Ta
First electron affinity: 0.33 eV

Cu
First electron affinity: 1.24 eV